Computed values

## UMoB4 (Cmmm)
GGA-PBE results
formation energy per atom: -0.54 eV per atom

## Fe4 La1 P12 (Im-3, #204)
r²SCAN results
formation energy per atom: -0.56 eV per atom

## Ca3 Mg2 Sb2 Te2 (R-3m, #166)
r²SCAN results
formation energy per atom: -1.35 eV per atom

## Y2SeCl2 (R-3m)
r²SCAN+rVV10 results
formation energy per atom: -2.24 eV per atom

## Ag1 Ge1 Sr1 (Imm2, #44)
r²SCAN results
formation energy per atom: -0.50 eV per atom

## Rh1 Si3 Y3 (C2/m, #12)
r²SCAN results
formation energy per atom: -1.00 eV per atom

## Te1 Tl1 (R3m, #160)
vdW-DF-cx results
formation energy per atom: 0.00 eV per atom
experiment: Te1 Tl1 (I4/mcm): formation enthalpy -45 kJ/mol (at 298 K, by electromotive force measurements)

## I1 K1 O3 (Pc, #7)
r²SCAN+rVV10 results
formation energy per atom: -1.05 eV per atom
experiment: I1 K1 O3 (P1): formation enthalpy -508.2 kJ/mol (298 K)

## Fe2VO5 (P4122)
r²SCAN+U results
formation energy per atom: -1.93 eV per atom

## Br1 Cu1 N1 (Cmce, #64)
r²SCAN+rVV10 results
formation energy per atom: -0.23 eV per atom

## Al1 P2 (P6/mmm, #191)
r²SCAN results
formation energy per atom: 0.50 eV per atom

## Ba1 Br1 F5 Pb2 (P4/mmm, #123)
r²SCAN+rVV10 results
formation energy per atom: -2.92 eV per atom